Computed values

crystal; symmetry; system; experiment; method; theoretical band gap [eV]
BaAuF5; P-1, #2; -; -; rVV10; 1.7
BiIn2Se4; P4/nnc; -; -; DFT-HSE06; 2.3
CsRb3Cd4O2Te4; P1; -; -; DFT-HSE06; 2.3
H2InBr5; P1; -; -; M11; 8.9
NiPdTaTe3; P21/m; -; -; DFT-HSE06; 0.0
B3N2P(100) surface; I-4m2, #119; 8.3 Å slab; -; DFT-PBEsol; 0.0
InAl5N5Sb; Cm, #8; -; -; DFT-HSE06; 0.0
LaAcAs2; R-3m, #166; -; -; DFT-HSE06; 0.2
Ba2ScTaO6; P4/mmm, #123; -; Ba2ScTaO6 (Fm-3m): band gap 4.66 eV (powder, diffuse reflectance); LAK; 3.6
AgCdGaTe3; Cm, #8; -; -; GW (G0W0@HSE06); 1.0
BiAlSe2; C2/c, #15; -; -; DFT-HSE06; 0.0
Zn3Mn3O8; C2/m, #12; -; -; GW (G0W0@HSE06); 2.1